Q: What does r2SCAN+rVV10 give for AsPb2S (R-3m, #166)?
A: The calculated E_gap is 0.0 eV.

Task: estimate the B3LYP result for LiGaS2 (P-4m2).
Answer: calculated E_gap 3.7 eV
Experimentally, LiGaS2 (Pna21) has an optical gap of 4.02 eV (at 80 K, from a Tauc plot of absorption, on a single crystal).

Task: estimate the PBEsol result for OZr3 (R-3m, #166).
Answer: calculated E_gap 0.0 eV

Task: estimate the HSE06 result for Ca2N2Sr (P-3m1, #164).
Answer: calculated E_gap 2.6 eV